crystal & symmetry & observed & method & result \\
\hline
Na$_3$Li(CO$_3$)$_2$ & C2/m & - & r²SCAN & E$_{hull}$ 19 meV per atom; atomisation energy per atom 4.99 eV per atom; crystal density 2.61 g/cm^3 \\
NaTl2TiBr6 & P-1 & - & r²SCAN+U+rVV10 & E$_{hull}$ 3 meV per atom; crystal density 5.28 g/cm^3; SOC-corrected formation energy -1.273 eV per atom \\
LiTeO$_2$Cl & P2$_1$/m & - & r²SCAN+rVV10 & E$_{hull}$ 82 meV per atom; atomisation energy per atom 3.67 eV per atom; crystal density 3.95 g/cm^3; SOC-corrected formation energy -1.430 eV per atom \\
LiSrTeI & R-3m & - & r²SCAN+rVV10 & E$_{hull}$ 31 meV per atom; atomisation energy per atom 3.55 eV per atom; crystal density 4.18 g/cm^3; SOC-corrected formation energy -1.660 eV per atom \\
Cs$_2$GeBr$_2$Cl$_4$ & I4/mmm & - & r²SCAN+rVV10 & E$_{hull}$ 4 meV per atom; atomisation energy per atom 3.13 eV per atom; crystal density 3.88 g/cm^3 \\
Fe$_4$O$_3$F$_5$ & P-1 & - & r²SCAN+U & E$_{hull}$ 34 meV per atom; crystal density 4.49 g/cm^3 \\
CsSrIrH$_6$ & P312 & - & r²SCAN & E$_{hull}$ 94 meV per atom; atomisation energy per atom 3.12 eV per atom; crystal density 4.20 g/cm^3; SOC-corrected formation energy -0.496 eV per atom \\
C$_{16}$H$_{14}$N$_2$O$_3$ & P-1 & - & r²SCAN+rVV10 & E$_{hull}$ 178 meV per atom; atomisation energy per atom 5.18 eV per atom; crystal density 1.35 g/cm^3 \\
Ra3Ti3O8 & P-1 & - & r²SCAN+U & E$_{hull}$ 35 meV per atom; crystal density 7.58 g/cm^3; SOC-corrected formation energy -3.125 eV per atom \\
MgV4O4(PO4)4 & P-1 & - & r²SCAN+U & E$_{hull}$ 62 meV per atom; crystal density 3.40 g/cm^3 \\
C13H13F3N2O4S & P-1 & - & r²SCAN+rVV10 & E$_{hull}$ 283 meV per atom; atomisation energy per atom 4.81 eV per atom; crystal density 1.68 g/cm^3 \\
Ba2LuCrO6 & Fm-3m & - & r²SCAN+U & E$_{hull}$ 82 meV per atom; crystal density 7.33 g/cm^3 \\
Ra$_2$Cd$_2$P$_3$ & C2/m & - & r²SCAN+rVV10 & E$_{hull}$ 3 meV per atom; atomisation energy per atom 3.19 eV per atom; crystal density 6.48 g/cm^3; SOC-corrected formation energy -0.812 eV per atom \\
SrWO4 & P21/c & SrWO4 (I41/a): formation enthalpy = -1639 kJ/mol, or -2.832 eV/atom (298 K, Barin's thermochemical tables); SrWO4 (tetragonal, I41/a): density = 6.372 g/cm³ (X-ray) & r²SCAN & E$_{hull}$ 65 meV per atom; atomisation energy per atom 6.35 eV per atom; crystal density 5.92 g/cm^3; SOC-corrected formation energy -2.817 eV per atom \\
CaSF & I4/mmm & - & r²SCAN & E$_{hull}$ 56 meV per atom; atomisation energy per atom 4.86 eV per atom; crystal density 2.85 g/cm^3 \\
AsO2 & C2/c & - & r²SCAN & E$_{hull}$ 96 meV per atom; atomisation energy per atom 3.99 eV per atom; crystal density 5.67 g/cm^3 \\
BaNp$_2$F$_8$ & C2/m & - & r²SCAN+U & E$_{hull}$ 33 meV per atom; crystal density 7.32 g/cm^3 \\
CuNiV$_4$O$_{12}$ & C2 & - & r²SCAN+U & E$_{hull}$ 8 meV per atom; crystal density 3.65 g/cm^3 \\
C$_{32}$H$_{26}$Mn$_2$N$_4$O$_{10}$ & P-1 & - & r²SCAN+rVV10 & E$_{hull}$ 163 meV per atom; atomisation energy per atom 5.26 eV per atom; crystal density 1.77 g/cm^3 \\
MgAs$_2$ & P2$_1$/c & - & r²SCAN+rVV10 & E$_{hull}$ 87 meV per atom; atomisation energy per atom 3.02 eV per atom; crystal density 3.64 g/cm^3 \\
Na$_4$BaPd$_3$F$_{12}$ & Im-3 & - & r²SCAN & E$_{hull}$ 12 meV per atom; atomisation energy per atom 3.93 eV per atom; crystal density 4.74 g/cm^3 \\
LiIn2GaI4 & P2/m & - & r²SCAN+rVV10 & E$_{hull}$ 87 meV per atom; atomisation energy per atom 2.59 eV per atom; crystal density 4.76 g/cm^3; SOC-corrected formation energy -0.605 eV per atom \\
Cs$_2$PuSe$_3$ & C2/c & - & r²SCAN+rVV10 & E$_{hull}$ 97 meV per atom; atomisation energy per atom 3.75 eV per atom; crystal density 5.17 g/cm^3; SOC-corrected formation energy -1.538 eV per atom \\
Rb$_2$LiCaCl$_5$ & Cmc2$_1$ & - & r²SCAN+rVV10 & E$_{hull}$ 16 meV per atom; atomisation energy per atom 3.78 eV per atom; crystal density 2.61 g/cm^3 \\